DFT results

| Crystal | Symmetry | System | Theory | Remark | Result | observed |
|---|---|---|---|---|---|---|
| Pt₂SeS | P4̄m2 | at 600 K | r2SCAN meta-GGA | - | wavenumber below which vibrational modes carry 50% of the heat current 49 1/cm; wavenumber below which vibrational modes carry 90% of the heat current 101 1/cm | - |
| GeSeS | P2₁/c | antimony on the germanium site, in the growth that favours it most | r2SCAN+rVV10 with HSE06 band edges | - | energy of formation for net charge +1 with the electron chemical potential at the VBM 0.01 eV; energy of formation for net charge 0 with the electron chemical potential at the VBM 1.14 eV; energy of formation for net charge -1 with the electron chemical potential at the VBM 2.60 eV | - |
| Mg3AgAu | Pm-3m | - | r2SCAN meta-GGA | - | silver electric field gradient (Vzz) -1.35 ×10²¹ V/m²; (Vxx − Vyy)/Vzz at the Ag site 0.00 | - |
| YScCu₄ | Immm | - | r2SCAN meta-GGA | - | unscreened Drude plasma frequency ħω_p 5.06 eV; minimum unscreened plasma energy over polarizations 4.01 eV; lowest plasmon energy ħω_pl 12.39 eV; plasmonic figure of merit −ε′/ε″ at 633 nm 1.5; percentage of solar radiation absorbed by an opaque slab 30 %; VLT (10 nm film) 49 % | - |
| Ni₂Sb₃ | R3̄c | - | r2SCAN meta-GGA | - | Ni 3d partial density of states at the Fermi level per eV per Ni atom 0.47; Sb 5s partial density of states at the Fermi level per eV per Sb atom 0.072; Sb 5p partial density of states at the Fermi level per eV per Sb atom 0.37 | - |
| CeB4 | P4/mbm | - | vdW-DF3-opt2 | - | spin magnetic moment μS on the cerium atom 0.00 μB | - |
| Sc₃TiO | Pm3̄m | - | HSE06 hybrid DFT | not the ground state | magnetic moment per atom 0.69 μB/atom | - |
| 2H-tungsten diselenide | - | +3% shear strain between [11-20] and [0001] | rVV10 | without LO-TO splitting | highest optical phonon frequency at Γ 290 1/cm | unstrained WSe2 (P63/mmc): highest zone-centre phonon 310 cm⁻¹ (resonant Raman scattering) |